Computed values

We ran DFT (r2SCAN) on Mn₂Ni₉Ir (space group P4/mmm) and found that its mean atomic volume is 11.4 Å^3/atom.
When La₃Cu₃Sb₄ (space group I4̄3d) is calculated with DFT (r2SCAN), the electric field gradient (EFG) V_zz at lanthanum nuclei is 4.65 ×10²¹ V/m², the La-site field-gradient asymmetry parameter is 0.00, the La NQCC (absolute value) is 23.1 MHz, the max. NQR freq. (La) is 4.96 MHz, the electric field gradient (EFG) V_zz at copper nuclei is -0.81 ×10²¹ V/m² and the Cu-site field-gradient asymmetry parameter is 0.00.
As measured, unstrained Si (Fd-3m) has a volume of 20.02 Å³/atom (300 K, diffraction). We ran DFT (PBEsol) on open-framework Si (Si24) (-0.8% uniaxial strain along [010]) and found that its mean atomic volume is 21.5 Å^3/atom.
When the (100) surface of BAs (space group P4₂/mnm) is calculated with DFT (r2SCAN), the E_surf is 0.95 J m⁻².